Calculated properties

Within r2SCAN with hybrid band edges, a 4H-SiC channel with an a-Nb$_{0.8}$Sn$_{0.2}$O$_{1.75}$N$_{0.44}$ dielectric (remark: a learned potential made the glass; this method failed a lab check: barrier for electrons) is found to have a conduction-band offset ΔE$_{c}$ (Nb$_{0.8}$Sn$_{0.2}$O$_{1.75}$N$_{0.44}$ relative to 4H-SiC) of -0.712 eV.
MnRhZn$_{6}$ [P$\bar{6}$m2] was studied in DFT (r2SCAN), where its ε$_{1}$ at 633 nm equals 0.49 and its absorptive part ε$_{2}$ of the complex permittivity for 633 nm light equals 16.
Within DFT (r2SCAN), La2O2(O2) [Amm2] is found to have a formation energy from the elements of -3.07 eV atom⁻¹.
Within r2SCAN+U, FeScF$_{6}$ [Fm$\bar{3}$m] is found to have a convex hull distance ΔE$_{hull}$ of 12 meV/atom and a density of 2.90 g/cm3.
Within DFT (r2SCAN), Y$_{6}$P$_{5}$S [C2/m] is found to have an Y 4d PDOS per atom integrated over occupied states of 2.0, a P 3p PDOS per atom integrated over occupied states of 4.0, a phosphorus 3p band centre (filled states only, Fermi level at zero) of -2.90 eV, a S 3p PDOS per atom integrated over occupied states of 4.7 and a sulfur 3p band centre (filled states only, Fermi level at zero) of -4.69 eV.
Within HSE06 + spin-orbit coupling, GaSb/In0.25Ga0.75As0.5625Sb0.4375 on GaSb(001) is found to have a conduction band offset ΔE$_{c}$ (positive if lower in GaSb) of -0.551 eV, a valence band offset ΔE$_{v}$ (positive if lower in In$_{0.25}$Ga$_{0.75}$As$_{0.5625}$Sb$_{0.4375}$) of 0.153 eV, a theoretical band gap of GaSb of 0.589 eV and a theoretical band gap of In$_{0.25}$Ga$_{0.75}$As$_{0.5625}$Sb$_{0.4375}$ of 0.192 eV.
C$_{12}$H$_{36}$Cl$_{3}$CrO$_{6}$S$_{6}$ [R$\bar{3}$] was studied in r2SCAN+rVV10, where its formation energy from the elements equals -0.40 eV atom⁻¹.
Within DFT (r2SCAN), YCuAgSi$_{2}$ [I$\bar{4}$m2] is found to have a plasma energy ħω_p of 4.58 eV, an RMS Fermi velocity of 8.39 ×10⁵ m/s, a ρλ of 20.2 ×10⁻¹⁶ Ω m², a minimum plasma frequency of 4.27 eV, a largest principal plasma frequency of 4.73 eV and a ρλ product along the best axis of 20.2 ×10⁻¹⁶ Ω m².
TlAsBr$_{4}$ [C2/c] was studied in hybrid DFT (HSE06), where its theoretical lowest direct bandgap equals 2.88 eV, its theoretical band gap with SOC equals 2.67 eV and its theoretical SOC-corrected minimum direct gap equals 2.78 eV.
Within r2SCAN+U, NaCuO$_{2}$ [Cmcm] is found to have a volume per atom of 12.9 Å3/atom. Experimentally, NaCuO2 (C2/m) has a volume of 11.44 Å³/atom (diffraction).
Within r2SCAN+rVV10 with HSE06 band edges, face-centered cubic aluminum(110)/yellow thallium iodide (001) (remark: this method failed a lab check: a barrier's change between two metals on one substrate) is found to have a hole injection barrier of 1.66 eV.
Within r2SCAN+rVV10, hcp Ru [P63/mmc] is found to have an a of 2.696 Å and a unit cell dimension c of 4.252 Å. In experiments on Ru (P63/mmc), a = 2.706, c = 4.282 Å (hcp, 293 K).
Within DFT (r2SCAN), ZrMnIn$_{5}$ [P4/mmm] is found to have a first-neighbor distance r(Mn–In) of 2.75 Å, a smallest indium–indium separation d$_{min}$ of 3.11 Å and a first-neighbor distance r(Zr–In) of 3.18 Å.
Pd$_{2}$AgZn [Fm$\bar{3}$m] (at 16 GPa) was studied in HISS, where its lowest zone-centre optic mode frequency (negative when imaginary) equals 179.1 cm^-1.
Within r2SCAN + spin-orbit coupling, holes in SrBi2O6 [P63/mcm] is found to have a Seebeck coefficient at 300 K and a carrier concentration of 1e+18 cm⁻³ of 656 μV/K, a Seebeck coefficient at 300 K and a carrier concentration of 1e+19 cm⁻³ of 458 μV/K, a Seebeck coefficient at 300 K and a carrier concentration of 1e+20 cm⁻³ of 265 μV/K and a Seebeck coefficient at 300 K and a carrier concentration of 1e+21 cm⁻³ of 108 μV/K.
LaHfPd2 [P4/mmm] was studied in MACE-MPA-0 (machine-learned potential), where its incompressibility equals 76 GPa.